Computed values

We ran HSE06 + spin-orbit coupling on n-type carriers in ZnH2C4O4 (C2/c, #15) and found that its peak relaxation-time-normalized power factor at 300 K is 9.5 ×10¹⁰ W/(m K² s), its peak relaxation-time-normalized power factor at 600 K is 14 ×10¹⁰ W/(m K² s) and its peak relaxation-time-normalized power factor at 900 K is 16 ×10¹⁰ W/(m K² s).

We ran r²SCAN on AgZn2Al3 (Cmc21) and found that its second-order elastic constant C11 is 166 GPa, its second-order elastic constant C12 is 46.0 GPa, its second-order elastic constant C13 is 43.9 GPa, its second-order elastic constant C22 is 138 GPa, its second-order elastic constant C23 is 70.7 GPa and its second-order elastic constant C33 is 122 GPa.

When Ca3Pt2Sn7 (Cmmm, #65) is calculated with r²SCAN, the real dielectric function ε1(633 nm) is -5.9 and the imaginary permittivity ε″ at 633 nm is 18.

When Sc2Ni2Ga (C2/c) is calculated with r²SCAN, the interband contribution to ε2 at 0.5 eV is 80, the interband contribution to ε2 at 0.75 eV is 47, the interband contribution to ε2 at 1 eV is 38, the interband contribution to ε2 at 1.25 eV is 30, the interband contribution to ε2 at 1.5 eV is 25 and the interband contribution to ε2 at 2 eV is 18.

When Mg2Mn3O8 (P63mc, #186) is calculated with r2SCAN+U, the magnetization is 0.79 T.

When CrAsO4 (I41md) is calculated with HSE06, the calculated band gap Eg is 2.19 eV.

When BrH2I3Tl2 (Fmm2, #42) ((001) plane strained biaxially by +1%, remaining dimensions unchanged) is calculated with HISS, the calculated minimum direct energy gap is 3.048 eV, the strain energy is 0.593 meV atom⁻¹ and the mean in-plane normal stress in the tension-positive convention is 0.276 GPa.

We ran r2SCAN+rVV10 on C7H9NO (Pc, #7) and found that its occupation n_2p per N atom is 4.0 and its centroid of the occupied N 2p PDOS (E_VBM = 0) is -5.67 eV.

We ran r²SCAN on the (101) surface of β-TiFeH (Pmma) (ending in half a plane of Ti2H over Fe) and found that its vacuum work function is 3.10 eV.

We ran HSE06 on Y3GaN (Pm-3m) and found that its lowest zone-centre optic mode frequency (negative when imaginary) is 109.8 cm^-1.

We ran r²SCAN on Ca2InO6Os (P21/c, #14) and found that its modulus of the Os atomic spin moment with SO coupling is 1.33 μB.

We ran r²SCAN on KO12Sb3Zn4 (R3, #146) and found that its K RMS displacement per axis at 298 K is 0.129 angstrom, its Zn RMS displacement per axis at 298 K is 0.080 angstrom, its Sb RMS displacement per axis at 298 K is 0.061 angstrom and its O RMS displacement per axis at 298 K is 0.082 angstrom.

When Pd2Se3 (Pmmn, #59) is calculated with r2SCAN+rVV10, the E_exf is 19.4 meV/Å² and the exfoliation energy excluding the vdW contribution is 3.74 meV/Å².

When BCuTa4 (P4/mcc, #124) is calculated with r²SCAN, the occupation n_5d per Ta atom is 4.0, the normalized first moment of the occupied Ta 5d projected density of states about EF is -2.29 eV, the occupation n_3d per Cu atom is 9.6, the normalized first moment of the occupied Cu 3d projected density of states about EF is -3.74 eV, the occupation n_2p per B atom is 2.6 and the normalized first moment of the occupied B 2p projected density of states about EF is -3.54 eV.

We ran r2SCAN+rVV10 on a (100) slab of CdC12N2H10Br2 (P-1, #2) (Br-terminated, with H beneath) and found that its ESS − EV (filled surface states) is 0.27 eV and its directionally averaged tensile surface stress is 0.2 N/m.

We ran PBEsol on Fe5B2P (I4/mcm) and found that its current-weighted electron mean free path at 300 K is 2.9 nm and its spin polarisation of the current towards the majority spin is 23 %.

We ran r²SCAN on B4CaMn (Pbam, #55) and found that its main component Vzz of the EFG tensor at Ca is -0.78 ×10²¹ V/m², its asymmetry parameter of the electric field gradient at Ca is 0.99, its absolute value of the nuclear quadrupole coupling constant of calcium is 0.773 MHz, its highest Ca NQR frequency is 0.148 MHz, its main component Vzz of the EFG tensor at Mn is 3.89 ×10²¹ V/m² and its asymmetry parameter of the electric field gradient at Mn is 0.21.

When Hg5MgS2Te4 (P3m1, #156) is calculated with r²SCAN, the lowest zone-centre optic mode frequency (negative when imaginary) is 12.95 cm^-1.

We ran HSE06 on β-silicon nitride and found that its calculated band gap Eg is 5.79 eV. Experimentally, Si3N4 (amorphous) has a band gap of 5.0 eV (stoichiometric).

We ran r²SCAN on FeBeSi (Fdd2) and found that its mean atoms-in-molecules (AIM) basin volume for Fe is 13.7 Å^3, its mean atoms-in-molecules (AIM) basin volume for Be is 1.9 Å^3 and its mean atoms-in-molecules (AIM) basin volume for Si is 13.1 Å^3.

We ran r²SCAN on Al2MgSnSr (Imm2, #44) and found that its interband contribution to ε2 at 3 eV is 21 and its interband contribution to ε2 at 5 eV is 4.4.

We ran r²SCAN on Be5Hf (P6/mmm, #191) and found that its bulk modulus K is 134 GPa.

We ran r²SCAN on baddeleyite-type hafnia and found that its bulk modulus K is 207 GPa. When it is measured, the bulk modulus is 195 GPa (X-ray diffraction under pressure).

We ran HSE06 on B2 iron monosilicide and found that its calculated band gap Eg is 0.00 eV. When FeSi (P213) is measured, the band gap is 0.04 eV (approximate, correlated semiconductor, low-temperature gap).